1. Ba1 Mn2 Sb2 (#139): BLYP formation energy per atom -0.43 eV per atom
2. Te2 Zr1 (#12): r2SCAN+rVV10 formation energy per atom -0.98 eV per atom; vs expt.: Te2 Zr1 (P-3m1): formation enthalpy -294.1 kJ/mol (powder, 298.15 K, fluorine combustion calorimetry)
3. C4 Si1 Ti1 V2 (#25): HSE06 formation energy per atom -0.04 eV per atom
4. Fe1 La2 Sr1 Y1 (#123): r²SCAN formation energy per atom 0.18 eV per atom
5. Np1 Rb2 S4 Y1 (#10): r2SCAN+rVV10 formation energy per atom -2.05 eV per atom
6. Co4B2H (I-42m): r²SCAN formation energy per atom -0.06 eV per atom
7. Ca2Ag2CuNi7 (Pm): HSE06 formation energy per atom 0.05 eV per atom
8. H3 In1 O3 (#148): revTPSS formation energy per atom -1.15 eV per atom; vs expt.: H3 In1 O3 (Im-3): formation enthalpy -1.33 eV/atom (298 K)
9. Al2 Bi3 Cs3 (#11): r2SCAN+rVV10 formation energy per atom -0.44 eV per atom
10. O15 Sc16 (#166): r²SCAN formation energy per atom -3.02 eV per atom
11. C11H20Cl2GeN2 (Cc): r2SCAN+rVV10 formation energy per atom -0.21 eV per atom
12. Ca3 Rh2 Si2 (#57): r²SCAN formation energy per atom -0.81 eV per atom
13. CuRhGeS4 (Imma): r²SCAN formation energy per atom -0.55 eV per atom
14. Au1 Ba1 La1 Te3 (#63): r2SCAN+rVV10 formation energy per atom -1.53 eV per atom
15. ZnSc2S4 thiospinel: rev-vdW-DF2 formation energy per atom -1.70 eV per atom
16. Cd1 Eu1 Ge1 Se4 (#40): HSE06+D3 formation energy per atom -1.03 eV per atom
17. PdCuSn (I4mm): r²SCAN formation energy per atom -0.22 eV per atom
18. VW2MnB4 (Pmm2): r²SCAN formation energy per atom -0.55 eV per atom
19. Al1 In2 N2 P1 (#156): AM05 formation energy per atom -0.24 eV per atom
20. Ga1 In1 Ti2 Zn2 (#187): PBEsol formation energy per atom -0.24 eV per atom
21. Al2 C2 Ca1 (#164): r²SCAN formation energy per atom -0.36 eV per atom
22. Ga1 La1 Li2 S4 (#121): HSE06 formation energy per atom -1.59 eV per atom
23. Cu3 Sc1 Y1 (#63): r²SCAN formation energy per atom -0.23 eV per atom
24. C4H3KN2O4 (#15): r2SCAN+rVV10 formation energy per atom -0.52 eV per atom
25. CaAuInGa (C2/m): PET-OMat-S (machine-learned potential) formation energy per atom -0.57 eV per atom
26. Zr3Sn2ON (P2/m): r²SCAN formation energy per atom -1.35 eV per atom
27. orthorhombic ZnGeN2 (#33): vdW-DF3-opt2 formation energy per atom -0.32 eV per atom
28. In2 O6 Sr3 (#139): PBEsol formation energy per atom -2.26 eV per atom
29. TaNbRu3 (Cmcm): PBEsol formation energy per atom -0.15 eV per atom
30. Cr1 Cs2 Cu3 F12 (#166): r2SCAN+U formation energy per atom -2.44 eV per atom
31. Ag1 Ca1 Si2 Zn1 (#119): r²SCAN formation energy per atom -0.34 eV per atom
32. Co1 Ir4 Ni2 Pt1 (#115), 1 + 1 superlattice: MS1 (remark: doubtful: it includes the strain energy of another functional's geometry) formation energy per atom 0.03 eV per atom